First-principles data

Ag2HgGeSe3S (space group Cm) by DFT-HSE06 → calculated energy gap 0.83 eV
HgBeSe₂ (space group #33) by DFT-HSE06 → calculated energy gap 1.92 eV
vacancy-ordered double perovskite Rb₂SeBr₆, -2.4% [111] uniaxial strain by DD-r2SCANH → calculated energy gap 3.32 eV
Cs4Ba3Bi(CO3)4SeF3 (space group Pmm2) by rev-vdW-DF2 → calculated energy gap 1.15 eV
hexagonal cadmium sulphide by DFT-HSE06 → calculated energy gap 2.22 eV [measured: band gap = 2.58 eV (at 1.3 K)]
LuMgTiH7 (space group C2/m) by r2SCAN+rVV10 → calculated energy gap 0.00 eV
NH₄AlGeO₄ (space group #82) by G0W0 with spin-orbit coupling → calculated energy gap 7.56 eV
Ba₃Mg₄Au₄ (space group #217) by DFT-r2SCAN → calculated energy gap 0.00 eV
LaPbSbO₆ (space group #149) by DFT-HSE06 → calculated energy gap 3.72 eV
monoclinic nickel tungstate(010) surface, 5.6-Å-thick slab by vdW-DF (remark: not the ground state) → calculated energy gap 0.93 eV [measured: NiWO4 (P2/c): optical gap = 3.0 eV (from a Tauc plot that assumes an indirect gap, at room temperature, by optical absorption, on a platelet of compacted powder)]
Ba(OH)₂·3H₂O (space group #62) by DFT-HSE06 → calculated energy gap 6.74 eV
AlGaSnI₆ (space group #146), +0.5% [11̄00] uniaxial strain by r2SCAN50 → calculated energy gap 4.94 eV